Computed values

Crystal; Space group; System; Theory; Remark; Result; measured
Ba₃I₈Tl₂; Pnma; -; r2SCAN+rVV10; -; "volumetric mass density 5.49 g cm⁻³; energy relative to competing phases 21 meV atom⁻¹; cohesive energy Ec 3.42 eV per atom"; -
antifluorite Li2Se; Fm-3m; +1.5% biaxial strain in the (001) plane, other dimensions held; SevenNet-0 (machine-learned potential); -; "E_strain 2.078 meV atom⁻¹; average in-plane stress (σxx + σyy)/2 (tensile > 0) 1.156 GPa"; -
AlCu; R3̄m; -; DFT-PBEsol; -; "N(E) within ~0.2 eV of EF 0.311 states/eV per atom; ⟨vF⟩ 9.491 10⁵ m/s; free-carrier plasma energy averaged over all directions 8.316 eV; ωp (basal plane) 8.727 eV; unscreened plasma frequency along c 7.428 eV; direction-averaged resistivity scaling figure of merit (ρ0λ) 7.536 10⁻¹⁶ Ω m²"; -
AgGaS₄Si; I4̄; -; HSEsol; -; magnetization M 0.0 μ_B/atom; -
Cl₅Cs₉Mn₂Te₄; I4/mmm; -; r2SCAN+rVV10; -; "volumetric mass density 3.81 g cm⁻³; energy relative to competing phases 54 meV atom⁻¹; cohesive energy Ec 3.20 eV per atom"; -
As; -; (112̄0)-oriented slab, approximately 10 Å thick; hybrid DFT (HSE06); -; computed band gap Eg 0.0 eV; -
scacchite (Cl₂Mn); -; -; r2SCAN+U+rVV10 fit to orders, mean field; -; mean-field Néel temperature T_N from energy mapping 13 K; -
Al₂ILiSe₃; Cm; -; r2SCAN+rVV10; -; "maximum electromechanical coupling coefficient k_t² 0.8 %; maximum longitudinal piezoelectric strain coefficient 4.8 pC/N; highest longitudinal piezoelectric stress constant 0.17 C m⁻²; maximum longitudinal piezoelectric voltage coefficient 82.4 mV m/N; hydrostatic piezoelectric charge coefficient 3.2 pC/N; largest shear component of the piezoelectric tensor dij 10.9 pC/N"; -
ordered Hg₀.₄Zn₀.₆S; Cm; neutral antisite Hg on the Zn sublattice (Hg(Zn)) (site 2 of 3), 30 atoms per supercell; hybrid DFT (HSE06); -; "computed width of the largest electronic gap close to EF 1.372 eV; computed gap between the highest occupied and lowest unoccupied levels 1.372 eV"; -
LiMgIn2; I4/mmm; -; r2SCAN, from the optical spectrum; -; free-carrier plasma frequency ωp 8.30 eV; -
CHf₂N₂W; P3m1; -; DFT-PBE; -; enthalpy of formation -0.8 eV per atom; -
Zn4Se2STe; Pmm2; -; PET-MAD-S 1.6 (machine-learned potential); -; Debye temperature (elastic) 277.4 K; -
Cu₃F₈Hg; C2/m; -; DFT (r2SCAN); -; "maximum local magnetic moment 0.76 μB; saturation magnetic polarisation Js 0.00 T; min(E_non-FM) − EFM -41 meV per magnetic atom"; -
SnS2; -; sheet, two layers, parallel, S over Sn; PBE+D3(BJ); -; binding energy per unit area between the two layers 0.282 J/m2; -
CaMg₂Sb₂; P3̄m1; biaxial ε∥ = -1.5%, (0001) plane; DFT (LDA); -; "orientationally averaged effective hole mass (harmonic average) 0.212 m₀; E_strain 4.313 meV atom⁻¹; average in-plane stress (σxx + σyy)/2 (tensile > 0) -1.731 GPa"; -
anti-CdI2-type CTa₂; -; P = 3 GPa; DFT (LDA); -; atomic volume 13 Å^3/atom; CTa2 (P-3m1) at ambient pressure: volume 13.77 Å³/atom (293 K, diffraction)
bcc Na; -; -; PET-OMAD-S (machine-learned potential); -; bulk modulus 8 GPa; bulk modulus 6.3 GPa (299 K, direct isothermal compression)
AlKO₄Ti; P3̄; -; hybrid DFT (HSE06); -; computed band gap Eg 6.5 eV; -
KCu3S2; P-3m1; -; DFT-PBE; -; "volumetric mass density 3.30 g cm⁻³; cohesive energy Ec 3.45 eV per atom"; KCu3S2 (CsAg3S2 type, C2/m): density 4.46 g/cm³ (X-ray density, X-ray diffraction)
alpha-GeTe; -; -1% strain applied along the [11̄00] axis; DFT (r2SCAN); -; "lattice parameter a 4.159 Å; lattice constant c 11.08 Å; volumetric mass density 5.971 g cm⁻³; mean nearest-neighbour distance 2.798 Å; minimum distance from Ge to its nearest neighbors 2.798 Å; distance from Ge to its farthest first-shell neighbor 3.303 Å"; unstrained GeTe (R3m): a = 4.16, c = 10.677 Å (powder XRD), density 6.14 g/cm³
c-Si; -; P = 8 GPa; DFT-PBE; doubtful; direction-averaged CLTE at 300 K 0.579 ×10⁻⁶ K⁻¹; Si (Fd-3m) at ambient pressure: linear thermal expansion coefficient 2.6 10⁻⁶/K (substrate)
Au₂InZr; Fm3̄m; lattice fixed to that of ZrCu₂In; MS2; doubtful; ⟨vF⟩ 7.686 10⁵ m/s; -
C15 V₂Zr; Fd3̄m; -; DFT-PBEsol; without LO-TO splitting; highest-frequency Γ mode without LO–TO splitting 255 cm^-1; -
Ge₃Y₄; I4̄3d; -; DFT (r2SCAN); -; atomic volume 25 Å^3/atom; -
GeNiPdPt; Fmmm; -; DFT (r2SCAN); -; "volumetric mass density 13.08 g cm⁻³; cohesive energy Ec 4.91 eV per atom; density of states at the Fermi level 0.23 per eV per atom"; -
GeMoN2S; P3m1; -; DFT (r2SCAN); -; electronic contribution to the dielectric constant from r2SCAN 9.00; -
CdTe with 20% CdSe, doped with 10^18.5 cm⁻³ P, grown at 1000 °C with anion share 0.3; -; -; VASP (PBEsol with hybrid band edges); in holes, at the solubility limit; doping limit in cm⁻³ (log10) 17.24; -
Ni₃P₁₀Si₇; C2; -; DFT (r2SCAN); -; atomic volume 17 Å^3/atom; -
OPb; Pmn2₁; 2D slab, 2-layer slab; DFT (LDA); doubtful; cleaving energy 0.3 J/m2; -
AgS₂Y; R3̄m; -; DFT (r2SCAN); -; "optical dielectric constant 6.78; min. optical phonon freq. 39 cm^-1; highest optical phonon frequency for q → 0 including the nonanalytic term 306 cm^-1; frequency of Ag vibrating in phase with its periodic images 45 cm^-1"; -
LiCd2InTe4; I-42m; -; hybrid DFT (HSE06); -; enthalpy of formation -0.7 eV per atom; -
AlO(OH)·H₂O; P1; -; r2SCAN+rVV10; -; computed band gap Eg 5.9 eV; -